Measured properties

- Mg2Cu6Al5 (D8c, Pm-3, 39 atoms per cell, approximate composition): volume of the unit cell (lab-measured) 574 Å³
- BaCuSi2O6 (colinowensite, I41/acd, 160 atoms per cell, powder X-ray diffraction): volume of the unit cell (lab-measured) 2220 Å³
- HfSe2 (hexagonal, P-3m1, Z = 1): volume of the unit cell (lab-measured) 75 Å³
- GdAg (Pm-3m, 2 atoms per cell, diffraction): volume of the unit cell (lab-measured) 49 Å³